cotunnite (PbCl2) (Pnma): calculated and measured properties

Longitudinal speed of sound
- calculated, r2SCAN+rVV10: 2.9 km/s
- calculated, r²SCAN: 2.722 km/s
- calculated, PET-OMAD-S (machine-learned potential): 2.509 km/s
- calculated, GGA-PBEsol: 2.621 km/s
- measured: 2.698 km/s (orthorhombic, single crystal, 298 K, isotropic Hill average from single-crystal elastic constants, Brillouin scattering)

Transverse speed of sound
- calculated, PET-OMAD-S (machine-learned potential): 1.251 km/s
- calculated, r²SCAN: 1.386 km/s
- calculated, r2SCAN+rVV10: 1.46 km/s
- calculated, GGA-PBEsol: 1.305 km/s
- measured: 1.323 km/s (orthorhombic, 298 K, isotropic Hill average from single-crystal constants, Brillouin scattering elastic constants)

Volume
- calculated, GGA-PBEsol: 25.55 Å³/atom
- calculated, PBE0: 27.55 Å³/atom
- calculated, r2SCAN+SOC: 26.81 Å³/atom
- calculated, CHGNet 0.3.0 (machine-learned potential): 27.73 Å³/atom
- calculated, revPBE+D3: 26.16 Å³/atom
- calculated, BLYP: 53.91 Å³/atom
- calculated, BEEF-vdW: 29.15 Å³/atom
- calculated, vdW-DF-C09: 25.31 Å³/atom
- calculated, rVV10: 26.64 Å³/atom
- calculated, revTPSS: 26.43 Å³/atom
- calculated, r²SCAN: 26.71 Å³/atom
- calculated, DFT-LDA: 24.22 Å³/atom
- calculated, r2SCAN+D3: 26.01 Å³/atom
- calculated, GGA-PBE: 28.21 Å³/atom
- measured: 25.91 Å³/atom (diffraction)

Formation energy
- calculated, DFT-LDA: -1.337 eV/atom
- calculated, r2SCAN+D3: -1.455 eV/atom
- calculated, HSE: -1.23 eV/atom
- calculated, r²SCAN: -1.399 eV/atom
- calculated, PET-OMat (a learned potential that was trained on PBE), at its own relaxed structure and not DFT's: -1.152 eV/atom
- calculated, PBE0: -1.247 eV/atom
- calculated, rVV10: -1.392 eV/atom
- calculated, rev-vdW-DF2: -1.335 eV/atom
- calculated, GGA-PBEsol: -1.202 eV/atom
- calculated, SCAN: -1.328 eV/atom
- calculated, vdW-DF-cx: -1.307 eV/atom
- calculated, GGA-PBE: -1.196 eV/atom
- calculated, revPBE+D3: -1.334 eV/atom
- calculated, MACE-MPA-0 (a learned potential that was trained on PBE), at its own relaxed structure and not DFT's: -1.151 eV/atom
- measured: -359.1 kJ/mol, or -1.241 eV/atom (formation enthalpy, C23, 298 K)
- measured: -85.71 kcal/mol, or -1.239 eV/atom (formation enthalpy, 291 K)
- measured: -85.39 kcal/mol, or -1.234 eV/atom (formation enthalpy)
- measured: -85.68 kcal/mol, or -1.238 eV/atom (formation enthalpy, 298 K)

Static dielectric constant
- calculated, GGA-PBEsol: 28.94
- calculated, r²SCAN: 33.68
- calculated, r2SCAN+rVV10: 31.7
- calculated, r2SCAN and r2SCAN+rVV10: 31.8
- measured: 33.5 (C23, at 5 MHz)

Bulk modulus
- calculated, r2SCAN+rVV10: 33 GPa
- calculated, PET-OMAD-S (machine-learned potential): 25.26 GPa
- calculated, GGA-PBEsol: 27.73 GPa
- calculated, r²SCAN: 27 GPa
- measured: 34 GPa
- measured: 28.94 GPa (orthorhombic, 298 K, adiabatic, Hill average of single-crystal constants, Brillouin scattering elastic constants)

Poisson's ratio
- calculated, PET-OMAD-S (machine-learned potential): 0.334
- calculated, GGA-PBEsol: 0.335
- calculated, r2SCAN+rVV10: 0.33
- calculated, r²SCAN: 0.325
- measured: 0.342 (orthorhombic, single crystal, 298 K, isotropic Hill average from single-crystal elastic constants, Brillouin scattering)

Debye temperature
- calculated, PET-OMAD-S (machine-learned potential): 141.7 K
- calculated, r2SCAN+rVV10: 165 K
- calculated, GGA-PBEsol: 148 K
- calculated, r²SCAN: 154.8 K
- measured: 148.7 K (orthorhombic, 298 K, from elastic constants, from Hill average velocities, Brillouin scattering elastic constants)

Entropy at 300 K
- calculated, PET-OMAD-S (machine-learned potential): 136.1 J/(K mol PbCl2)
- calculated, r²SCAN: 134.7 J/(K mol PbCl2)
- calculated, GGA-PBEsol: 133.6 J/(K mol PbCl2)
- measured: 136.1 J/(mol K) (standard entropy, 298 K)
- measured: 136 J/(mol K) (standard entropy, 298.15 K, evaluated compilation)

Electronic dielectric constant
- calculated, r2SCAN and r2SCAN+rVV10: 4.72
- calculated, r²SCAN: 4.72
- calculated, GGA-PBEsol: 5.195
- calculated, HSE: 4.55
- calculated, r2SCAN shifted to the HSE06 gap with spin–orbit coupling: 4.96
- calculated, r2SCAN+rVV10 shifted to the HSE06 gap: 4.75
- measured: 4.5 (square of refractive index)